First-principles data

## C<sub>12</sub>H<sub>10</sub>Cd<sub>2</sub>N<sub>16</sub> (No. 2)
r²SCAN+rVV10 shifted to the HSE06 gap results
index of refraction at 589 nm approximately perpendicular to the bc-plane: 1.71
refractive index for 589 nm light polarised at an angle of 18° to the b-axis: 2.04
refractive index (589 nm, 13° from c): 2.52

## Rb3Cu2HgF9 (P-3m1)
r2SCAN results
Fermi-level DOS including spin-orbit effects: 0.13 per eV per atom

## cristobalite-type GeO<sub>2</sub>(100) surface (No. 92), 10.0 Å film
r²SCAN+rVV10 results
specific surface energy: 0.65 J m⁻²

## ZnBr<sub>2</sub> (No. 142)
HSE06 results
remark: it relaxed far from the starting structure
cell volume per atom: 35.7 Å3/atom
experimental value: volume = 29.42 Å³/atom (diffraction)